Calculated properties

## EuCuSF (space group P4/nmm)
r2SCAN results
density: 6.78 g/cm³
energy above competing phases: 56 meV/atom
cohesive energy: 4.73 eV/atom

## AlBN2 (space group Cm)
PET-OMAD-S (machine-learned potential) results
shear modulus (Hill average): 164.8 GPa
Young's modulus (Hill average): 406.9 GPa
highest zone-centre vibration of the computed cell: 990.7 cm⁻¹
energy of mixing from AlN and BN in the P63mc structure: 332.2 meV/atom
Poisson's ratio (Hill average): 0.234
Vickers hardness (empirical estimate): 24.89 GPa

## zinc-blende ZnSe (space group F-43m)
HSE06 results
calculated least direct gap: 2.48 eV
measured: band gap = 2.8 eV (bulk)

## cubic Li6PdSn (space group Fm-3m)
r2SCAN results
largest atomic moment: 0.06 μB
magnetisation: 0.06 T
size of the spin polarisation at Fermi level: 15 %

## LiMnBO3 (space group Cc)
r2SCAN+U results
largest atomic moment: 4.03 μB
magnetisation: 0.00 T
lead of parallel spins over the best other order: -31 meV per magnetic atom

## orthorhombic Sc3Ru2Ge3 (space group Cmcm)
PBEsol results
formation energy: -0.79 eV/atom

## FeHfO3 (space group Cc)
r2SCAN+U results
net magnetic moment: 0.00 μB/atom

## tetragonal KCuMnTe2 (space group P4/nmm)
r2SCAN results
density: 4.87 g/cm³
energy above competing phases: 87 meV/atom
cohesive energy: 3.13 eV/atom
states at Fermi level: 0.44 per eV per atom

## AlB2-type TiB2 (space group P6/mmm)
LDA results
volume: 8.2 Å³/atom
measured: volume = 8.59 Å³/atom (diffraction)

## monoclinic Mg(ClO4)2·4H2O (space group C2/m)
a hybrid's calculation of manganese's light (HSE06 ΔSCF on r2SCAN+U's structure, scaled to measurement) results
energy of Mn²⁺'s emission: 1.40 eV

## tetragonal Li3Pt2Bi2 (space group I-42d)
r2SCAN+rVV10 results
density: 10.71 g/cm³
energy above competing phases: -20 meV/atom
cohesive energy: 3.70 eV/atom
states at Fermi level: 0.41 per eV per atom

## tetragonal SrPbS2 (space group P4/mmm)
an optimally tuned hybrid (PBE-based) results
tuned share of exact exchange at short range: 29.4 %
spread of the Wannier function that it's tuned on: 3.82 Å²